First-principles data

Within GGA-PBEsol, Ni2MgO5 [Cmcm, orthorhombic] (spins antiparallel between neighbouring (110) planes) is found to have a magnetic moment per atom of 0.00 μB per atom.
Mn2YSi2C [P4/mmm, tetragonal] was studied in r2SCAN meta-GGA, where its magnetic moment per atom equals 0.00 μB per atom.
Within r2SCAN meta-GGA, orthorhombic perovskite RuCaO3 is found to have a magnetic moment per atom of 0.40 μB per atom.
Within DFT-LDA, Pd5Co [P-6m2, hexagonal] is found to have a magnetic moment per atom of 0.55 μB per atom.
VEuO4 [I41/a, tetragonal] was studied in HSE06 hybrid DFT, where its magnetic moment per atom equals 1.00 μB per atom.
AlGe4 [Cmmm, orthorhombic] was studied in r2SCAN meta-GGA, where its magnetic moment per atom equals 0.00 μB per atom.
AgAs2 [P21/c, monoclinic] was studied in r2SCAN meta-GGA, where its magnetic moment per atom equals 0.00 μB per atom.
CuCo7Ta3Nb [P3m1, trigonal] was studied in r2SCAN meta-GGA, where its magnetic moment per atom equals 0.83 μB per atom.
Within r2SCAN meta-GGA, Eu2(CO3)2(C2O4)·2H2O [Amm2, orthorhombic] is found to have a magnetic moment per atom of 0.00 μB per atom.
Mn5Pt [Cmmm] (+3.38% shear strain between [001] and [100]) was studied in mTASK, where its magnetic moment per atom equals 0.00 μB per atom.
Ta3Ba2RbO10 [P4/mmm, tetragonal] was studied in r2SCAN meta-GGA, where its magnetic moment per atom equals 0.00 μB per atom.
AuBe5-type Ni5Zr was studied in BEEF-vdW, where its magnetic moment per atom equals 0.11 μB per atom.
Within r2SCAN+rVV10, RbBa2P5O15 [Pc] is found to have a magnetic moment per atom of 0.00 μB per atom.
Ba6Si2O [P21/c] was studied in r2SCAN meta-GGA, where its magnetic moment per atom equals 0.00 μB per atom.
Ti6LaO12 [Cm, monoclinic] was studied in r2SCAN+U, where its magnetic moment per atom equals 0.16 μB per atom.
In the lab, AlFe2B2 (Cmmm) shows a saturation moment per atom of 0.5 μB (orthorhombic AlFe2B2 type, powder, SQUID magnetometry). Within r2SCAN meta-GGA, AlFe2B2 [Cmmm, orthorhombic] is found to have a magnetic moment per atom of 0.60 μB per atom.
SnSiTe2 [Cm] was studied in r2SCAN meta-GGA, where its magnetic moment per atom equals 0.00 μB per atom.
Within r2SCAN+U, Pb8MnFe2F24 [P21/c] is found to have a magnetic moment per atom of 0.14 μB per atom.
ZrTiGa2 [Pmmm] was studied in r2SCAN meta-GGA, where its magnetic moment per atom equals 0.00 μB per atom.
Within r2SCAN meta-GGA, InMn2Na3S6 [P-1, triclinic] is found to have a magnetic moment per atom of 0.00 μB per atom.
Within r2SCAN meta-GGA, RuV2Nb3 [Cmmm, orthorhombic] is found to have a magnetic moment per atom of 0.00 μB per atom.
Within r2SCAN meta-GGA, Ni2Ta4O [Fd-3m, cubic] is found to have a magnetic moment per atom of 0.00 μB per atom.
TlGdSe2O8 [P-3m1, trigonal] was studied in r2SCAN meta-GGA, where its magnetic moment per atom equals 0.58 μB per atom.
Within r2SCAN+rVV10, Yb8CoBi3N3 [P4/mmm] is found to have a magnetic moment per atom of 0.06 μB per atom.
Within B3LYP, CdI2-type CoBr2 (remark: it relaxed far from the starting structure) is found to have a magnetic moment per atom of 1.00 μB per atom.
Co2NiSiO4 [Cm, monoclinic] was studied in r2SCAN+U, where its magnetic moment per atom equals 0.75 μB per atom.
Within r2SCANh, Li3Ta3OS2F12 [P4/n] is found to have a magnetic moment per atom of 0.00 μB per atom.
Within r2SCAN meta-GGA, Cu3AgLi4F12 [Im-3, cubic] is found to have a magnetic moment per atom of 0.10 μB per atom.
Within r2SCAN meta-GGA, PtCoVTa [Pmmm, orthorhombic] is found to have a magnetic moment per atom of 0.00 μB per atom.
Sc3AuO [Imma] was studied in r2SCAN meta-GGA, where its magnetic moment per atom equals 0.00 μB per atom.
When unstrained Mn2CoAl (F-43m) is measured, the saturation moment per atom is 0.5 μB (polycrystal, 5 K, SQUID magnetometry). Mn2CoAl [F-43m] (-0.5% uniaxial strain along [001]) was studied in HSE06 hybrid DFT, where its magnetic moment per atom equals 2.02 μB per atom.
Within r2SCAN meta-GGA, ScYSb [P4/nmm, tetragonal] is found to have a magnetic moment per atom of 0.12 μB per atom.